{"compound": "rhombohedral ordered Bi2Se1.5Te1.5", "space_group": "R3m, #160", "method": "HSE06+D3", "computed smallest direct gap [eV]": 0.654}
{"compound": "B2 YAg (110) on a tetragonal Sr2ZnN2 (001) substrate", "method": "r²SCAN+rVV10", "remark": "this method failed a lab check: work of separation", "work of separation [J/m²]": 1.55}
{"compound": "a-Al0.44B0.31Ca0.17Si0.08O1.46", "method": "DFT-r2SCAN", "remark": "a learned potential made the glass", "static dielectric constant": 6.96}
{"compound": "tetragonal Cu3Ag", "space_group": "P4/nmm, #129", "method": "DFT-r2SCAN", "colour CIELAB (L*)": 87, "colour CIELAB (a*)": 2, "colour CIELAB (b*)": 6, "colour CIELAB (C*)": 7}
{"compound": "rhombohedral ScRhF6", "space_group": "R-3, #148", "system": "F vacancy (V_F), at the defect's most favorable μ limit", "method": "r²SCAN with HSE06 band edges", "formation energy with Fermi level in mid gap [eV]": 1.99}
{"compound": "Ga3AlP4", "space_group": "P-43m", "system": "Al 2p core level, reference: aluminium, in space group 225", "method": "DFT-r2SCAN", "binding energy from the valence band top [eV]": 72.54, "binding energy shift [eV]": -0.16, "initial state part of the shift [eV]": -0.93, "screening part of the shift [eV]": 0.76}
{"compound": "tetragonal ordered HgS0.5Te0.5", "space_group": "P-4m2, #115", "method": "DFT (LDA)", "volume [Å³ per atom]": 29.1}
{"compound": "monoclinic In2GaAs3", "space_group": "C2/m, #12", "method": "DFT-HSE06", "density of states within about 0.4 eV of the Fermi level [states/eV per atom]": 0.253}
{"compound": "La2Al3Sn3", "space_group": "Pmmm", "method": "DFT-r2SCAN", "reflectance (450 nm) [%]": 66, "reflectance (550 nm) [%]": 69, "reflectance (633 nm) [%]": 71, "reflectance (650 nm) [%]": 72}
{"compound": "tetragonal DyNi2P2", "space_group": "I4/mmm, #139", "method": "v2-sregTM", "density of states within about 0.4 eV of the Fermi level [states/eV per atom]": 1.099, "spin polarisation near the Fermi level [%]": -62.53, "largest spin moment on one atom [μB]": 4.574}
{"compound": "orthorhombic Ba2SrO3", "space_group": "Fddd, #70", "method": "DFT-r2SCAN", "field gradient Vzz (Sr) [×10²¹ V/m²]": 1.54, "field gradient's asymmetry (Sr)": 0.10, "quadrupole coupling size (Sr) [MHz]": 11.4, "highest NQR line (Sr) [MHz]": 1.89}
{"compound": "monoclinic Cd3Ga3Sb3SeS2", "space_group": "Cm, #8", "method": "SCAN", "computed band gap [eV]": 0.31}
{"compound": "WMo3", "space_group": "Fm-3m", "system": "Mo and W on each other's sites, charge: 0", "method": "DFT-r2SCAN", "energy to exchange two nearby atoms [eV]": 0.01}
{"compound": "Ir3PtGa4", "space_group": "P4/mmm", "method": "DFT-r2SCAN", "mean Bader basin volume (Ir) [Å³]": 17.9, "mean Bader basin volume (Pt) [Å³]": 18.8, "mean Bader basin volume (Ga) [Å³]": 10.2}
{"compound": "rhombohedral Tl3CeSb3Se8", "space_group": "R-3m, #166", "system": "121Sb Mössbauer spectrum", "method": "r²SCAN+rVV10", "isomer shift against InSb (Sb) [mm/s]": -7.73, "quadrupole coupling (Sb) [mm/s]": -1.11, "field gradient Vzz (Sb) [×10²¹ V/m²]": 2.53, "field gradient's asymmetry (Sb)": 0.31}
{"compound": "argyrodite-type Ag8SiS6", "space_group": "Pna2_1, #33", "experiment": "volume 19.59 Å³/atom (diffraction)", "method": "LAK", "volume [Å³ per atom]": 21.6}